When BaTiSe3 in Cmc21 is calculated with r2SCAN+rVV10, the avg. Bader charge (Ba) is 1.52 e, the avg. Bader charge (Ti) is 1.68 e and the avg. Bader charge (Se) is -1.07 e.
When Hf2TiIr3 in Immm is calculated with r2SCAN, the imaginary part of the dielectric constant due to interband transitions at 3 eV is 20 and the imaginary part of the dielectric constant due to interband transitions at 5 eV is 15.
When Mo2CrFe3 in R-3m is calculated with r2SCAN, the magnetic moment is 0.00 Bohr magnetons per atom.
We ran Stillinger-Weber (force field) on Cd3Hg2Se2Te3 in Cm (biaxially strained by +1.6% in the (001) plane, cell otherwise fixed) and found that its energy relative to the unstrained structure is 5.316 meV atom⁻¹ and its average in-plane stress (σxx + σyy)/2 (tensile > 0) is 1.647 GPa.
When the (1 1 0) surface of Mn5Fe2Ni3 in Cmmm (d_slab = 9.3 Å) is calculated with r2SCAN (remark: doubtful: this method may have relaxed the cell to another structure than the given one), the WF is 4.05 eV.
We ran r2SCAN and HSE06 on Pr2CuO4 in Cmce and found that its high-frequency dielectric constant is 4.75, its ionic dielectric constant is 39.8, its refractive index is 2.18, its birefringence magnitude is 0.046, its sub-bandgap reflectance is 0.137 and its electronic polarizability αe is 12.4 Å³ per formula unit.
When Ca4Ga5As in Cm is calculated with r2SCAN, the theoretical density is 4.30 g/cm^3, the ΔE vs. competing phases is 96 meV atom⁻¹, the cohesive energy per atom is 3.24 eV/atom and the DOS(EF) is 0.39 per eV per atom.
We ran HSE06 with spin–orbit coupling on holes in m-MgB12C2 and found that its Seebeck coefficient α for a doping density of 1e+18/cm³ at 300 K is 575 μV/K, its Seebeck coefficient α for a doping density of 1e+19/cm³ at 300 K is 378 μV/K, its Seebeck coefficient α for a doping density of 1e+20/cm³ at 300 K is 192 μV/K and its Seebeck coefficient α for a doping density of 1e+21/cm³ at 300 K is 69 μV/K.
When zinc blende GaN (uniaxial [110] strain of +1.6%) is calculated with HSE06, the theoretical density is 6.067 g/cm^3, the mean NN distance is 1.948 Å, the minimum first-shell distance around N is 1.948 Å, the distance from N to its farthest first-shell neighbor is 1.957 Å and the mean transverse strain ε_trans is -0.395 %. Experiment gives unstrained GaN (zincblende, F-43m) a density of 6.095 g/cm³.
When HfPd4Al in I4/mmm is calculated with r2SCAN, the magnetic moment is 0.00 Bohr magnetons per atom.
When a dilute Sn dopant in Ti2AlO in P63/mmc is calculated with r2SCAN (remark: it replaces Al), the solution energy at the solubility limit is 0.15 eV and the misfit volume ΔV is 4.8 Å³ per solute atom.
When SrCaCd4O6 in C2 is calculated with HSE06, the mean atomic volume is 13.7 Å3/atom.
We ran PBEsol on Na4UO5 in I4/m and found that its formation energy from the elements is -2.34 eV/atom. Measurements on it find a formation enthalpy of -2456.6 kJ/mol (298.15 K, weighted average, selected value, solution calorimetry).
When TaWPd6 in Pmm2 is calculated with r2SCAN, the avg. Bader charge (Ta) is 1.63 e, the avg. Bader charge (W) is 1.11 e and the avg. Bader charge (Pd) is -0.46 e.
When 1T-HfSe2 in P-3m1 (at 1 GPa) is calculated with LDA, the theoretical direct band gap is 1.250 eV. When HfSe2 (1T, P-3m1) at ambient pressure is measured, the smallest direct gap is 2.02 eV (reflectivity).
When S_O in tetragonal GeO2 (growth conditions most conducive to defect formation) is calculated with r2SCAN with HSE06 band edges (remark: further charges may be stable), the ΔHf (EF = E_VBM + Eg/2) is 3.98 eV.
When P6/mmm LaZn5(10-10) on P63/mmc NiSb(0001) is calculated with r2SCAN+rVV10, the closest atomic contact across the interface is 2.37 Å and the contact potential is -0.340 eV.
When NdPd2Sn2 in I4/mmm (uniaxial [100] strain of -3%) is calculated with PBEsol, the largest single-site spin moment (m_max) is 3.182 μB, the energy relative to the unstrained structure is 1.776 meV atom⁻¹ and the σ (uniaxial, tension positive) is -1.080 GPa.
We ran SevenNet-l3i5 (machine-learned potential) on SrAgO2 in P4/mmm (uniaxial [001] strain of +0.8%) and found that its lowest optical phonon frequency at Γ (imaginary shown as negative) is 85.34 cm^-1.
When S_Se in As2Se2S in C2/m (lattice site 4i, frac. coords [0.27, 0, 0.33]) is calculated with r2SCAN+rVV10 with HSE06 band edges, the no-phonon line energy for electron trapping by the defect in charge state -1 is 0.71 eV, the Franck-Condon shift dFC for capture of an electron by a center of charge -1 is 0.41 eV, the mean phonon energy of the q → q − 1 electron-capture transition with q = -1 is 20 meV, the HR factor S, lower limit (e⁻ capture, charge state -1) is 20.7 and the classical barrier for nonradiative electron capture in the -1 charge state is 0.06 eV.
We ran r2SCAN on Ti6CP2 in P-62m and found that its plasma energy ħω_p is 1.88 eV, its vF,rms is 2.16 ×10⁵ m/s, its bulk resistivity × electron mean free path is 33.3 ×10⁻¹⁶ Ω m², its ħω_p,min is 1.76 eV, its maximum plasma energy ħω_p is 2.10 eV and its resistivity scaling figure of merit ρλ for the best axis is 28.7 ×10⁻¹⁶ Ω m².
We ran r2SCAN on Rb2MnBr2Cl2 in Cmm2 (superlattice with a 2 + 2 repeat) (remark: not the ground state) and found that its mean atomic volume is 32.2 Å3/atom.
We ran r2SCAN with spin–orbit coupling on holes in monoclinic ZnWO4 and found that its maximum S²σ/τ at 300 K is 28 ×10¹⁰ W/(m K² s), its maximum S²σ/τ at 600 K is 41 ×10¹⁰ W/(m K² s) and its maximum S²σ/τ at 900 K is 44 ×10¹⁰ W/(m K² s).
When NaSeO4 in P-1 is calculated with MACE-MPA-0 (machine-learned potential), the bulk modulus B0 is 28 GPa.
We ran r2SCAN+rVV10 on hafnium aluminum oxynitride glass (Al/(Hf+Al) = 0.1, N/(N+O) = 0.45) (remark: a learned potential made the glass; this method failed its lab check; its conductivities tend to be low) and found that its harmonic (Allen-Feldman) thermal conductivity at 600 K is 0.938 W/m-K.
We ran HSE06 on a neutral Mo vacancy in Sc3MoN4 in P2/c (32-atom cell, from the pure elements) (remark: doubtful: it includes the strain energy of another functional's geometry) and found that its ΔEf is 3.21 eV.
When RhAs3 in Im-3 is calculated with RPBE, the formation energy from the elements is -0.36 eV/atom.
When HfNiPtCu in I-4m2 is calculated with r2SCAN, the real permittivity ε′ at 633 nm is 6.2 and the absorptive part ε2 of the complex permittivity for 633 nm light is 24.
When CuC4N2H4Cl2 in C2/m is calculated with r2SCAN+rVV10, the single-crystal elastic constant C11 is 40.9 GPa, the single-crystal elastic constant C12 is 12.2 GPa, the single-crystal elastic constant C13 is 10.4 GPa, the single-crystal elastic constant C22 is 159 GPa, the single-crystal elastic constant C23 is 17.4 GPa and the single-crystal elastic constant C33 is 33.3 GPa.
When Zn4B2S6O25 in P-3 is calculated with r2SCAN, the convex hull distance ΔE_hull is 0.0 meV atom⁻¹, the cohesive energy per atom is 4.53 eV/atom and the theoretical density is 3.49 g/cm^3.
We ran r2SCAN with spin–orbit coupling on electron transport in LiLa2VO6 in P-1 (remark: The electrons are so heavy that they may hop rather than move in bands, which the calculation assumes) and found that its maximum S²σ/τ at 300 K is 5.4 ×10¹⁰ W/(m K² s), its maximum S²σ/τ at 600 K is 5.0 ×10¹⁰ W/(m K² s) and its maximum S²σ/τ at 900 K is 4.1 ×10¹⁰ W/(m K² s).
When Zr2Co3 in Fdd2 is calculated with r2SCAN, the mean Zr Bader volume is 14.5 Å3 and the mean Co Bader volume is 15.8 Å3.